Task: estimate the DFT-PBE result for Co3 Li2 Na1 O6 [#12] (remark: doubtful).
Answer: harmonic average of the effective mass of holes over crystal directions 4.909 mₑ

Task: estimate the DFT-PBEsol result for Al1 As6 Ga3 In2 [#156] (remark: doubtful).
Answer: Hill-averaged shear modulus G_H 28.68 GPa, Young's modulus (Voigt–Reuss–Hill average) 74.80 GPa, c11 101.2 GPa, c12 53.76 GPa, c13 33.82 GPa and c33 127.5 GPa

Q: What does an optimally tuned hybrid with spin-orbit coupling give for InGeS [R-3m]?
A: The calculated VBM–CBM gap is 1.18 eV.

Q: What does DFT-r2SCAN give for Mn3As4 [C2/m]?
A: The atomic volume is 18.1 Å³ per atom.

Q: What does DFT-r2SCAN give for Ir1 Si1 Sm1 [#62] (remark: 4f moments left out)?
A: The net magnetization is 0.00 Bohr magnetons per atom.

Task: estimate the PET-OMAD-S (machine-learned potential) result for rock-salt HfC [Fm-3m].
Answer: atomic volume 12.2 Å³ per atom

Q: What does DFT-r2SCAN give for Tm2NiGe6 [Amm2]?
A: The ΔE_f is -0.52 eV atom⁻¹.

Q: What does DFT-r2SCAN give for Ca4 O3 S1 [#221]?
A: The electron effective mass is 0.50 mₑ.

Task: estimate the DFT-PBEsol result for body-centered cubic Mo.
Answer: DOS within ~0.2 eV of E_F 0.621 states/eV per atom, mean Fermi speed 7.984 10⁵ m/s, free-carrier plasma energy averaged over all directions 8.808 eV and bulk resistivity × MFP, directional mean 5.900 10⁻¹⁶ Ω m²
Experimentally, it has a plasma energy of 7.5 eV. Experimentally, Mo (Im-3m) has a product of resistivity and mean free path of 6.2 10⁻¹⁶ Ω m² (film, 295 K, by Fuchs' model, Fuchs-Sondheimer fit of resistivity against thickness).

Q: What does DFT-PBEsol give for Al4 As1 Sb3 [#115]?
A: The atomic volume is 27.6 Å³ per atom.

Task: estimate the a learned potential, quasi-harmonic to first order, on a structure that the potential relaxed and DFT didn't result for Tm2Ag4Zn3 [C2/m].
Answer: mean linear thermal expansivity at 300 K calculated with a machine-learned force field (MLFF) 17.0 ppm/K, mean linear thermal expansion coefficient from 300 to 1000 K predicted by a machine-learning potential 17.3 ppm/K, Grüneisen parameter γ at 300 K (MLIP) 2.05 and α_V K_T (300 K, ML potential) 4.56 MPa/K

Task: estimate the DFT-PBEsol result for Al1 Ga1 Mg1 Se4 [#82] (pressurized to 2 GPa).
Answer: static k value 9.1

Q: What does GFN1-xTB (tight binding) give for N4 Nb1 Ti3 [#221]?
A: The Hill-averaged shear modulus G_H is 116.2 GPa, the Young's modulus (Voigt–Reuss–Hill average) is 302.4 GPa, the c11 is 426.0 GPa, the c12 is 166.7 GPa, the c44 is 108.1 GPa and the Poisson's ratio ν_H in the Hill approximation is 0.301.

Task: estimate the DFT-r2SCAN result for Ba1 Lu1 O4 Sc1 [#12].
Answer: ρ_calc 7.00 g/cc and crystal binding energy relative to isolated atoms 6.70 eV atom⁻¹

Q: What does DFT-r2SCAN give for In1 Sm1 Sn2 [#123] (remark: 4f moments left out)?
A: The net magnetization is 0.00 Bohr magnetons per atom.

Task: estimate the DFT-HSE06 result for Cd1 Cu2 O2 [#92].
Answer: calculated minimum direct band gap 1.30 eV, ρ_calc 6.35 g/cc and formation energy with respect to competing phases 27 meV/atom